monoclinic Ag2CO3: calculated and measured properties

Formation energy: calculated: DFT-r2SCAN -0.85 eV/atom; r²SCAN+rVV10 -0.874 eV/atom; vdW-DF2 -0.974 eV/atom; SevenNet-0 (machine-learned potential) -0.8 eV/atom; DFT-HSE06 -0.793 eV/atom; r²SCAN+D4 -0.87 eV/atom; BEEF-vdW -0.823 eV/atom; optB86b-vdW -0.812 eV/atom; PBE+D3 -0.733 eV/atom; DFT-PBEsol -0.784 eV/atom; HSE06+D3 -0.755 eV/atom | measured: -506.14 kJ/mol, or -0.8743 eV/atom (formation enthalpy, 298 K)
Band gap: calculated: DFT-r2SCAN 0.81 eV; mBJ 1.80 eV; GW (G0W0@PBE) 1.73 eV; DFT (LDA) 0.44 eV; GW (G0W0@PBEsol) 1.80 eV; r²SCAN+D4 0.84 eV; GW (G0W0@HSE06) 2.82 eV; GW (G0W0@r²SCAN) 2.24 eV; r²SCAN+rVV10 0.81 eV; DFT-PBEsol 0.46 eV; DFT-HSE06 1.90 eV; Hartree-Fock 10.24 eV; DFT-PBE 0.51 eV; vdW-DF 0.59 eV | measured: 2.36 eV (monoclinic, powder, UV-vis diffuse reflectance); 2.5 eV (monoclinic)
Volume: calculated: PET-OMAD-S+D3(BJ) (machine-learned potential) 11.72 Å³/atom; LAK 13.2 Å³/atom; r²SCAN+D4 12.21 Å³/atom; optB86b-vdW 12.51 Å³/atom; r²SCAN+rVV10+SOC 12.07 Å³/atom; DFT-HSE06 13.7 Å³/atom; r²SCAN+D3(BJ) 12.17 Å³/atom; DFT-PBEsol 12.33 Å³/atom; SevenNet-l3i5+D3(BJ) (machine-learned potential) 12.6 Å³/atom; DFT-PBE 13.64 Å³/atom; WC 12.1 Å³/atom; DFT (LDA) 11.6 Å³/atom; PET-OMat-S+D3(BJ) (machine-learned potential) 12.55 Å³/atom; DFT-r2SCAN 12.51 Å³/atom | measured: 12.57 Å³/atom (diffraction)